{"compound": "Ti3CN2", "space_group": "C2/m", "method": "GFN1-xTB (tight binding)", "G_Hill [GPa]": 116.7, "polycrystalline Young's modulus (Hill) [GPa]": 302.3, "Hill-averaged Poisson ratio": 0.295, "longitudinal acoustic velocity (polycrystalline average) [km/s]": 8.633, "transverse wave speed cT in a polycrystalline solid [km/s]": 4.652, "θD^el [K]": 732.0}
{"compound": "Cs2InSnBr6", "space_group": "P4/mmm", "method": "r2SCAN+rVV10", "ρ [g/cc]": 4.32, "energy relative to competing phases [meV/atom]": 41, "E_coh per atom [eV/atom]": 3.03, "density of states at the Fermi level [per eV per atom]": 0.05}
{"compound": "Mg2TiO3(TeO3)", "space_group": "P-3", "method": "r2SCAN+rVV10", "K0 [GPa]": 59}
{"compound": "delafossite CuAlO2", "space_group": "R-3m", "experiment": "density = 5.104 g/cm³ (rhombohedral, X-ray)", "method": "r2SCAN+rVV10", "ρ [g/cc]": 5.18, "energy relative to competing phases [meV/atom]": -23, "E_coh per atom [eV/atom]": 5.72}
{"compound": "PrZr3F15", "space_group": "R3m", "method": "r2SCAN, of the electrons alone, at long wavelengths", "index of refraction (n)": 1.560, "linear birefringence": 0.001}
{"compound": "ScHfW2B6", "space_group": "Amm2", "method": "DFT-r2SCAN", "ρ [g/cc]": 10.93, "E_coh per atom [eV/atom]": 7.10, "density of states at the Fermi level [per eV per atom]": 0.18}
{"compound": "NaLiTiF6", "space_group": "P312", "system": "(11-22) surface, against: InP", "method": "HSE06, with the vacuum from r2SCAN+rVV10", "surface IP (HSE06) [eV]": 11.47, "depth of the HSE06 conduction band minimum below the vacuum level [eV]": 4.21}
{"compound": "KO3Cl phase II", "space_group": "R3m", "experiment": "KO3Cl (P21/m): volume = 17.05 Å³/atom (diffraction)", "method": "SevenNet-0 (machine-learned potential)", "remark": "doubtful: it relaxed to a cell whose proportions differ from the given one's by over 8%", "average volume per atom [Å^3/atom]": 17.9}